orthorhombic YAuOSe in Cmme | DFT-r2SCAN | density-of-states mass of conduction electrons 1.3 mₑ | effective conduction band density of states (300 K) 3.8e+19 cm^-3 | energy of the next conduction band above the lowest one 0.72 eV | mh* 0.35 mₑ | DOS effective mass m*_DOS (holes) 1.7 mₑ | valence-band effective DOS at 300 K 5.6e+19 cm^-3
rhombohedral NaScS2 in R-3m | DFT-r2SCAN | αe 1.78 | electron polaron stabilization energy 81 meV | m*_pol (electron) 1.1 mₑ | αh 1.74 | Eb (hole polaron) 78 meV | m* (hole polaron) 1.1 mₑ
AgNiSbS3 in P212121, Te on Sb's site | r2SCAN with HSE06 band edges | no. of unpaired e⁻ (charge +1) 0.00 | no. of unpaired e⁻ (charge 0) 1
trigonal SrAlSi2 in P-3m1 | DFT-r2SCAN | R at λ = 450 nm 42 % | R at λ = 550 nm 41 % | R at λ = 633 nm 40 % | R at λ = 650 nm 40 %
TaTiMn4B2 in C2/m, 2 + 2 superlattice | MACE-MPA-0 (machine-learned potential) | Hill shear modulus 117.7 GPa | isotropic Young's modulus in the Voigt–Reuss–Hill (VRH) scheme 299.7 GPa | Poisson's ratio (Hill) 0.273 | longitudinal wave speed cL in a polycrystal 6.507 km s⁻¹ | isotropic aggregate VS 3.636 km s⁻¹ | Debye temperature (elastic) 542.5 K
trigonal RaSr2Po3 in P-3m1 | r2SCAN+rVV10 shifted to the HSE06 gap | calculated absorption edge offset above Eg 0.14 eV | photon energy hν at the 10 per micron onset of direct absorption 2.68 eV | α_dir(589 nm) 0.00 per μm | ideal PCE at 0.5 μm absorber thickness (direct transitions only) 14.9 %
monoclinic BaTiS3 in Cc | DFT-HSE06 | calculated minimum direct band gap 1.19 eV | calculated band gap with SOC 1.19 eV; vs lab value: BaTiS3 (hexagonal room-temperature phase, P63cm): band gap = 0.3 eV (300 K, scanning tunnelling spectroscopy); BaTiS3 (hexagonal, P63cm): band gap = 0.3 eV (approximate value)
Sc2MgH2 in I4/mmm | DFT-r2SCAN | unscreened Drude ħω_p 3.43 eV | minimum Drude plasma frequency over polarization directions 2.25 eV | lowest plasmon frequency 8.48 eV | localized surface plasmon resonance quality factor −ε1/ε2 at 633 nm 0.35 | solar absorptance at zero transmittance 47 % | luminous transmittance of a 10 nm thick film 32 %
BaPtCu in P-6m2 | DFT-r2SCAN | average interband contribution to Im(ε) in the 800–2500 nm range 8.2
tetragonal Li2EuGeS4 in I-42m, (100) surface, 16.2 Å thick | HISS (remark: doubtful: it includes the strain energy of another functional's geometry) | E_surf 0.5 J/m²
tetragonal ZrTi4Fe5 in P4/mmm, (110) surface, 6.3 Å thick | DFT-r2SCAN (remark: doubtful) | density of electronic states g(E) within roughly 0.2 eV on either side of the Fermi level 0.835 states/eV per atom | spin polarisation in the vicinity of the Fermi level -28.99 % | highest spin magnetic moment among all atomic sites 2.423 μ_B
tetragonal SrScPt2Zn in I-4m2 | DFT-r2SCAN | volume 21 Å³ per atom